Simulation summary

Q: What does rVV10 give for WHfS3Se in No. 156?
A: The lowest zone-center optical phonon frequency (negative if imaginary) is 26.16 1/cm.

Q: What does TM give for Co2GaGe in No. 225 (+4.5% (001) biaxial strain)?
A: The net magnetization is 0.33 μB/atom.

Task: estimate the r2SCAN result for TiAuIn in No. 216.
Answer: vib. free energy (50 K) 27 meV atom⁻¹, vib. free energy (100 K) 23 meV atom⁻¹, vib. free energy (200 K) 2 meV atom⁻¹, vib. free energy (298 K) -30 meV atom⁻¹, vib. free energy (600 K) -172 meV atom⁻¹ and vib. free energy (1000 K) -419 meV atom⁻¹

Task: estimate the r2SCAN result for NaLaMgH6 in P3.
Answer: energy offset between the first and second valence bands 0.15 eV

Q: What does WC give for WVO4 in I41md (+3% uniaxial strain along [100])?
A: The density of electronic states g(E) within roughly 0.4 eV on either side of the Fermi level is 0.410 states/eV per atom.

Q: What does PBE0 give for cubic cesium lead trichloride in No. 221?
A: The computed minimum direct band gap is 3.50 eV.

Q: What does a hybrid's calculation of manganese's light (HSE06 ΔSCF on r2SCAN+U's structure, scaled to measurement) give for barium zinc diphosphate in No. 2?
A: The luminescence energy of divalent manganese is 1.778 eV.

Q: What does r2SCAN give for SrLa2Au in No. 99?
A: The minimum lanthanum–gold bond distance d_min is 3.17 angstrom, the minimum strontium–gold bond distance d_min is 3.38 angstrom and the closest La–La contact distance is 3.74 angstrom.

Q: What does HSE06 with spin–orbit coupling give for n-type conduction in Sb2F7 in No. 11?
A: The thermopower S with 1e+18 carriers/cm³ at 900 K is -748 uV/K, the thermopower S with 1e+19 carriers/cm³ at 900 K is -549 uV/K, the thermopower S with 1e+20 carriers/cm³ at 900 K is -351 uV/K and the thermopower S with 1e+21 carriers/cm³ at 900 K is -149 uV/K.

Task: estimate the r2SCAN+U+rVV10 result for ZnFeI4 in No. 82.
Answer: average atomic basin volume of zinc from Bader analysis 15.6 Å^3, average atomic basin volume of iron from Bader analysis 15.9 Å^3 and average atomic basin volume of iodine from Bader analysis 47.3 Å^3

Task: estimate the r2SCAN+rVV10 result for KInPu2Cl8 in No. 10.
Answer: effective density of states for holes at T = 300 K 9.9e+19 cm⁻³, VB1–VB2 splitting in the spin channel of the VBM 0.08 eV and energy spacing ΔE between the α- and β-spin valence-band tops 0.31 eV

Task: estimate the HSE06 with spin–orbit coupling result for n-type conduction in ZrTi2N4 in No. 63.
Answer: thermopower S with 1e+18 carriers/cm³ at 900 K -7 uV/K, thermopower S with 1e+19 carriers/cm³ at 900 K -9 uV/K, thermopower S with 1e+20 carriers/cm³ at 900 K -31 uV/K and thermopower S with 1e+21 carriers/cm³ at 900 K -51 uV/K

Task: estimate the r2SCAN+rVV10 result for RbErO2(0001) with a TiN(100) overlayer (remark: this method failed a lab check: work of separation).
Answer: ideal work of separation (W_sep) 0.267 J m⁻²

Q: What does r2SCAN give for La2SbS5 in No. 55?
A: The occupation n_3p per S atom is 4.6 and the mean energy of the filled sulfur 3p states measured from the Fermi level is -2.93 eV.

Q: What does r2SCAN+rVV10 give for C7H10N2O2 in No. 2?
A: The formation enthalpy is -0.34 eV per atom.

Task: estimate the r2SCAN+U result for SrInUBr6 in No. 163.
Answer: average atomic basin volume of strontium from Bader analysis 19.9 Å^3, average atomic basin volume of indium from Bader analysis 34.0 Å^3, average atomic basin volume of uranium from Bader analysis 23.0 Å^3 and average atomic basin volume of bromine from Bader analysis 45.0 Å^3

Q: What does PBEsol+DMFT give for PdFe8 in No. 139?
A: The max. long-lived d moment (PM state) is 2.165 μB and the largest equal-time local magnetic moment of any d shell is 2.553 μB.

Q: What does r2SCAN+rVV10 give for SnSe(100) [Pnma] with a Pt(111) overlayer?
A: The shortest interfacial contact distance is 2.57 angstrom and the interfacial dipole shift is 1.65 eV.

Q: What does r2SCAN with HSE06 band edges give for LaSi2 on InAlAs2(001) (remark: this method failed a lab check: a barrier's change between two contacts on one III–V crystal; this method failed a lab check: a barrier's change between two nitrides or other such compounds on Si or Ge)?
A: The φBn is 0.321 eV and the φBp is 1.04 eV.

Q: What does r2SCAN with spin–orbit coupling give for BaHfBr6 in No. 12?
A: The valence-band spin splitting is 0.00 meV, the linear spin-splitting coefficient for holes is 0.00 eV Å, the spin splitting ΔCB is 0.00 meV and the conduction-band spin-splitting constant α is 0.00 eV Å.

Q: What does r2SCAN+rVV10 give for P63/mmc Ti2AlN(0001) on Pm-3m Ba3SnO(111)?
A: The ideal work of separation (W_sep) is 2.42 J m⁻², the shortest interfacial contact distance is 2.09 angstrom and the work function of Ti2AlN minus that of Ba3SnO is 2.28 eV.

Task: estimate the r2SCAN result for La3SiN4F in Pnma.
Answer: occupation n_5d per La atom 1.3, centroid of the occupied La 5d PDOS (E_VBM = 0) -2.40 eV, occupation n_4f per La atom 0.2, centroid of the occupied La 4f PDOS (E_VBM = 0) -1.57 eV, occupation n_3p per Si atom 0.9 and centroid of the occupied Si 3p PDOS (E_VBM = 0) -3.42 eV

Task: estimate the r2SCAN result for TaW in No. 12.
Answer: Ta 5d partial density of states at the Fermi level per eV per Ta atom 0.61 and W 5d partial density of states at the Fermi level per eV per W atom 0.44

Q: What does r2SCAN give for Ti2CuZn in No. 123?
A: The formation enthalpy is -0.15 eV per atom.